Computed values

ordered LiBr₀.₅Cl₁.₅ in #166
functional: HSE
computed smallest direct gap: 2.96 eV

Pb₂Se₂VO₈Cl in #4, shear strain of +2.25% between the [010] and [100] directions
functional: GLLB-SC
reciprocal of the direction-averaged inverse hole effective mass: 4.811 m_0

CaNi2Pt in R-3m
functional: GGA-PBE
formation energy per atom: -0.40 eV/atom

SbBO₃ in #9
functional: r²SCAN
static dielectric constant ε0: 6.2

half-Heusler MnNiSb
functional: r²SCAN
D_calc: 7.65 g/cm3
decomposition energy ΔEd (compound minus competing phases): -120 meV per atom
cohesive energy per atom: 3.86 eV/atom
DOS at the Fermi level: 0.29 per eV per atom
experimental value: density = 7.53 g/cm³ (C1_b half-Heusler)

Cs₃KCuCl₅ in #44
functional: rev-vdW-DF2
magnetic moment: 0.00 μ_B/atom

ordered Sr₀.₅Ca₀.₅S in #123
functional: PET-OMAD-S (machine-learned potential)
transverse wave speed cT in a polycrystalline solid: 3.320 km s⁻¹
elastic-constant Debye temperature TD: 376.8 K

InNbO3 in I41md
functional: r²SCAN with independent particles and HSE06's gap, at long wavelengths
zero-frequency birefringence at the independent-particle level: 0.280
index of refraction n(λ → ∞) at the independent-particle level: 3.11

VMnRh₂ in #225
functional: r²SCAN
D_calc: 9.34 g/cm3
cohesive energy per atom: 5.12 eV/atom
DOS at the Fermi level: 0.715 per eV per atom

LiVIrGa in #216
functional: r²SCAN+rVV10
magnetic moment: 0.00 μ_B/atom

RbNaLi₃Br₅ in #4
functional: GGA-PBE
V/N: 31.5 Å3/atom

CdTe-based alloy (ZnTe fraction: 20%, dopant: As, doping level: 10^17.4/cm³, growth temp.: 520 °C, anion share: 0.2)
functional: r²SCAN
remark: an upper limit
base-10 logarithm of the compensating charge per cubic centimeter: 12

CaIn₂Te in #139, wavelength: 633, thickness: 10
functional: GGA-PBEsol
smallest eigenvalue of the plasma frequency tensor: 2.80 eV
ratio of the second-largest to the largest principal plasma energy: 1
power reflection coefficient at 633 nm: 62 %
plasmonic quality factor −ε1/ε2 at 633 nm: 0.15
CIELAB L*: 84
a*: -3

MgIn₂Te₄ in #111
functional: HSE
computed band gap: 1.62 eV

LaAuOTe in P4/nmm
functional: HSE
computed smallest direct gap: 1.63 eV

TiPdGe in F-43m
functional: DFT-LDA
reciprocal of the direction-averaged inverse hole effective mass: 0.819 m_0
arithmetic mean of the Voigt and Reuss shear moduli: 58.38 GPa
Young's modulus (Voigt–Reuss–Hill average): 156.4 GPa
elastic stiffness coefficient c11: 209.5 GPa
elastic stiffness coefficient c12: 138.6 GPa

LiTi₂Rh₄In in #123
functional: r²SCAN
V/N: 14.4 Å3/atom

delta′-NbN in P63/mmc
functional: GGA-PBE
near-Fermi-level density of states (DOS, window half-width ≈ 0.2 eV): 0.206 states/eV per atom
mean carrier speed at the Fermi energy: 4.487 10⁵ m/s

half-Heusler MgAuSn
functional: PET-OMAD-S (machine-learned potential)
V/N: 22.0 Å3/atom
experimental value: volume = 21.95 Å³/atom (diffraction)

Cs₃HF₂ in #139
functional: r²SCAN+rVV10
formation energy per atom: -2.04 eV/atom

RbTlCr2O8 in C2/m
functional: HSE
computed smallest direct gap: 3.43 eV

Li₂ClF in #123
functional: rSCAN
electron band mass: 0.54 m_0

Re3Os in Pm-3n
functional: GGA-PBEsol
computed band gap: 0.00 eV

BaTi2As2O in P4/mmm, double counting: fixed, kelvin: 600
functional: PBEsol+DMFT at 600 K with a fixed double counting
magnetic-ion share of the DMFT DOS at the gap edge where that share is smaller (0 if gapless or if a wide band sets the gap): 0.0 %